Calculated properties

formula; space group; case; expt.; theory; remark; result
monolayer SnSe2 on W(111); -; -; -; r2SCAN+rVV10; the sheet didn't stay whole; "unrelaxed work of separation 5.992 J/m²; spacing 1.552 Å; work function of the contact 4.215 eV; change of vacuum level on adding the sheet 1.548 eV"
Ta2NbO7F; #65; (100) facet, top layer 2 O, then Ta2NbO3F; -; r2SCAN meta-GGA; -; "filled surface states above valence top 0.16 eV; tensile surface stress averaged over directions 4.2 N/m"
PbSeS; #127; 1:1 superlattice; -; HSE06 hybrid DFT; -; calculated band gap 0.4 eV
Nb2RuTe4; #12; -; -; r2SCAN meta-GGA; -; elastic constant (C46) 20.7 GPa
Sn3As2Te2S4; #166; -; -; r2SCAN+rVV10; -; "density 5.42 g/cm³; energy above competing phases 87 meV/atom; cohesive energy 3.33 eV/atom"
Rb3AcU2Te6; #12; -; -; r2SCAN+rVV10; -; "effective density of valence states at 300 K 8.3e+20 per cm³; distance to the next valence band of its spin 0.00 eV; distance to the valence top of the other spin 1.51 eV"
Ag2ScTi2S6; #162; -; -; r2SCAN meta-GGA; -; energy of formation -1.3 eV/atom
Mg7Se2Te5; #160; strained +3.6% in shear between [11-20] and [0001]; -; GGA-PBEsol; -; "energy relative to the unstrained cell 1.321 meV/atom; shear stress 0.378 GPa"
La6Ge3SeS2; #12; -; -; r2SCAN+rVV10; -; bulk modulus 65 GPa
Ba2SrIn2; P-3m1; -; -; GGA-PBEsol; without LO-TO splitting; top optical phonon 119 cm-1
SrPuN2; R-3m; -; -; r2SCAN meta-GGA; -; "field gradient Vzz (Sr) -7.03 ×10²¹ V/m²; field gradient's asymmetry (Sr) 0.00; quadrupole coupling size (Sr) 51.8 MHz; highest NQR line (Sr) 8.64 MHz; field gradient Vzz (N) 1.22 ×10²¹ V/m²; field gradient's asymmetry (N) 0.00"
Ta2NbW2Mo; #107; -; -; r2SCAN meta-GGA; -; volume 17 Å³/atom
ZrSb2; I4/mcm; -; -; r2SCAN meta-GGA; -; "field gradient Vzz (Zr) -3.66 ×10²¹ V/m²; field gradient's asymmetry (Zr) 0.00; quadrupole coupling size (Zr) 15.6 MHz; highest NQR line (Zr) 4.68 MHz; field gradient Vzz (Sb) -19.5 ×10²¹ V/m²; field gradient's asymmetry (Sb) 0.81"
ZnAlMoO4; #63; -; -; r2SCAN+U; -; "gap slope with pressure 8.2 meV/GPa; calculated gap slope with log volume -1.52 eV; calculated least direct gap slope with log volume -1.26 eV; log moment slope with log volume 0.22; hydrostatic bulk modulus 185 GPa"
Sr2PtHg; #160; -; -; PET-MAD-S 1.6 (machine-learned potential); -; volume 36 Å³/atom
Zn4BeS5; #119; Be(Zn) defect, 4e position (0, 0, 0.2), grown under conditions most conducive to this defect; -; r2SCAN with HSE06 band edges; -; formation energy with Fermi level in mid gap 0.10 eV
MnSb2H4F16; #2; -; -; r2SCAN+U+rVV10 shifted to the HSE06 gap; -; "refractive index at long wavelengths 1.44; electronic permittivity 2.08; refractive index at 589 nm 1.45; birefringence at long wavelengths 0.031; birefringence at 589 nm 0.032; Abbe number 74"
GdN; Fm-3m; -; GdN (Fm-3m): band gap = 0.95 eV (film, 95 nm, optical absorption); optB88-vdW; -; calculated band gap 0.0 eV
CaSnF6; #148; -; -; r2SCAN shifted to the HSE06 gap; -; "onset of direct absorption at 1 per μm 8.56 eV; calculated onset above band gap 0.41 eV; onset of direct absorption at 10 per μm 8.81 eV; direct absorption at 589 nm 0.00 per μm; efficiency of an ideal solar cell 0.5 μm thick by direct absorption 0.0 %"
SrGa4O7; C2/c; -; -; HSE06 with independent particles, at long wavelengths; -; "long-wave birefringence by independent particles on HSE06's bands 0.023; long-wave refractive index by independent particles on HSE06's bands 1.69"
Lu(IO3)3; P21/c; -; -; r2SCAN shifted to the HSE06 gap; -; "refractive index at 589 nm (along b) 2.00; refractive index at 589 nm (at 14° from c) 2.03; refractive index at 589 nm (at 39° from a) 2.10"
ScPdSb; #186; -; -; r2SCAN meta-GGA; -; states at the Fermi level 0.12 per eV per atom
NaNbS2; #194; temp. 300 K; -; r2SCAN meta-GGA; -; "frequency below which heat is carried in 100 nm grains (50%) 119 cm-1; frequency below which heat is carried in 100 nm grains (90%) 185 cm-1"
Ti2NbIr; #40; -; -; GGA-PBEsol; -; volume 16 Å³/atom
monoclinic zirconium dioxide; -; Pt(Zr) defect; -; HSE06 hybrid DFT; -; "transition level above valence band (+2/+1) 0.00 eV; transition level below conduction band (+2/+1) 5.25 eV; transition level above valence band (+1/0) 0.87 eV; transition level below conduction band (+1/0) 4.39 eV; transition level above valence band (0/-2) 2.90 eV; transition level below conduction band (0/-2) 2.36 eV"
ordered ScSb0.5P0.5; #194; -; -; r2SCAN meta-GGA; -; "permittivity at 633 nm (ε1) 10; permittivity at 633 nm (ε2) 12"
LiAlGeS4; I-4; -; -; r2SCAN meta-GGA; -; "quadrupole coupling size (Al) 1.90 MHz; highest NQR line (Al) 0.571 MHz; field gradient Vzz (Ge) 0.139 ×10²¹ V/m²; field gradient's asymmetry (Ge) 0.00; quadrupole coupling size (Ge) 0.661 MHz; highest NQR line (Ge) 0.110 MHz"
PuICl2; #63; -; -; r2SCAN+rVV10; -; net moment 1.2 μB/atom
PdPt2Pb2; #166; -; -; GGA-PBEsol; -; density of states within about 0.2 eV of the Fermi level 0.599 states/eV per atom
TiNbMoCo; F-43m; -; -; r2SCAN meta-GGA; -; "nearest neighbours (Nb–Mo) 2.69 Å; nearest neighbours (Ti–Co) 2.69 Å; nearest neighbours (Ti–Mo) 2.69 Å"
Cs3Tl2Br7; #139; -; -; r2SCAN+rVV10; -; "reflectance (450 nm) 9 %; reflectance (550 nm) 13 %; reflectance (633 nm) 10 %; reflectance (650 nm) 9 %"
Tl4NpO5; I4/m; -; -; HSE06 hybrid DFT; -; calculated least direct gap 2.55 eV